First-principles data

Formula & Symmetry & Case & Functional & Result & lab value \\
\hline
Zn4MnTe5 & I-4 & - & HSE & optical dielectric constant 7.07; refractive index 2.66; birefringence 0.000; optical reflectivity at photon energies below E$_g$ 0.205; optical polarizability 45.8 Å³ per formula unit & - \\
NbPdSi & Pnma, No. 62 & -1.2% isotropic strain within the (010) plane & r²SCAN & lattice constant a 6.387 Å; cell length b 3.807 Å; c-axis lattice parameter 7.363 Å; ρ 8.438 g/cm^3; average nearest-neighbor distance ⟨d$_{NN}$⟩ 2.490 Å; d$_{min}$(Pd–first shell) 2.404 Å & NbPdSi (Pnma): a = 6.43, b = 3.767, c = 7.444 Å (Guinier powder X-ray diffraction, on the paper's own axes) \\